First-principles data

Crystal	Space group	Case	Functional	Remark	Result	experimental value
TiCrMnC	P4/nmm	double counting: fixed, bands: r2scan, kelvin: 600	r2SCAN+DMFT at 600 K with a fixed double counting	-	proportion of states on the magnetic ions at the poorer edge of the DMFT band gap, defined as 0 if the gap is absent or set by a broad band 0.00 %; electronic heat capacity coefficient by DMFT 14.0 mJ/(mol K²)	-
RuSbO4	I41md	-	r2SCAN meta-GGA	-	C_v(50 K) 9.6 J/(mol K); C_v(100 K) 37.2 J/(mol K); C_v(200 K) 82.2 J/(mol K); C_v(298 K) 108.6 J/(mol K); C_v(600 K) 136.8 J/(mol K); C_v(1000 K) 144.6 J/(mol K)	-
TiMnO4	P21/c	-	r2SCAN+U	-	C_v(50 K) 6.6 J/(mol K); C_v(100 K) 31.2 J/(mol K); C_v(200 K) 79.2 J/(mol K); C_v(298 K) 107.4 J/(mol K); C_v(600 K) 136.8 J/(mol K); C_v(1000 K) 144.6 J/(mol K)	-
Sr2CaMg9	R-3m	-	r2SCAN meta-GGA	-	energy above hull (E_hull) 35 meV per atom; crystal binding energy relative to isolated atoms 1.82 eV per atom; total density of states (TDOS) at E_F 0.66 per eV per atom; Sommerfeld parameter γ from the bare DOS at E_F 18.6 mJ/(mol K²); density 2.07 g cm⁻³	-
C54 Al2Ru	-	-	PET-OMAD-S (machine-learned potential)	-	softest optical mode frequency at q = 0 (negative if unstable) 124.2 1/cm; direction-averaged CLTE at 300 K 8.511 ppm/°C; Gruneisen gamma at 300 K 1.609; C_P(T = 300 K) 65.49 J/(mol K); S_298.15 66.99 J/(mol K)	heat capacity 62.01 J/(mol K) (orthorhombic TiSi2 type, ceramic, 300 K, laser flash)
SnPt6Ba2B	R-3m	-	r2SCAN meta-GGA	-	energy above hull (E_hull) 34 meV per atom; crystal binding energy relative to isolated atoms 5.47 eV per atom; total density of states (TDOS) at E_F 0.25 per eV per atom; Sommerfeld parameter γ from the bare DOS at E_F 5.8 mJ/(mol K²); density 12.85 g cm⁻³; heat of formation with spin-orbit effects included -0.663 eV per atom	-
amorphous Ge45Te50Se5	-	-	r2SCAN+rVV10	a learned potential made the glass	phonon entropy S_ph (T = 300 K) 5.48 k_B per atom; zero-point energy 20.8 meV per atom	-
PdCoSe3	R3c	-	PBEsol+DMFT	-	coefficient of the T-linear term in the electronic heat capacity 11.225 mJ/(mol K²)	-